Simulation summary

When Ni7Sn (space group Fm-3m) (at 3 GPa) is calculated with SOGGA, the theoretical band gap is 0.00 eV.
When GeTe (space group Pnma) is calculated with r²SCAN+rVV10, the bulk modulus is 25 GPa. In experiments on GeTe (R3m), the bulk modulus is 36.7 GPa (resonant ultrasound spectroscopy at room temperature).
We ran r²SCAN+rVV10 with HSE06 band edges on orthorhombic Pb3O4(110) on hexagonal MoTe2(0001) and found that its valence offset (film less substrate) is -0.516 eV and its conduction offset (film less substrate) is 0.0176 eV.
When rhombohedral RbHoSe2(0001) on tetragonal Ba2OTe(001) is calculated with r²SCAN+rVV10 with HSE06 band edges (remark: 4f levels left out), the valence offset (film less substrate) is 1.95 eV and the conduction offset (film less substrate) is 2.10 eV.
We ran r²SCAN+SOC on BaSnO3 (barium tin oxide) (space group R-3m) and found that its valence spin splitting is 0.00 meV, its valence spin splitting coefficient α is 0.00 eV Å, its conduction spin splitting is 0.00 meV and its conduction spin splitting coefficient α is 0.00 eV Å.
When Ba2Pt6GaAs (barium platinum gallium arsenide) (space group R-3m) is calculated with r2SCAN, the shear modulus is 27.7 GPa, the Young's modulus is 77.0 GPa, the Poisson ratio is 0.39, the density is 12.1 g/cm³, the hydrostatic bulk modulus is 113 GPa and the universal anisotropy index is 1.3.
We ran r2SCAN on the (0001) facet of Nb4Tc2O17 (niobium technetium oxide) (space group P321) and found that its surface energy is 0.08 J/m².
When Rh4Zn2GaGe (rhodium zinc gallium germanide) (space group P4/mmm) is calculated with r2SCAN, the bulk modulus is 212 GPa.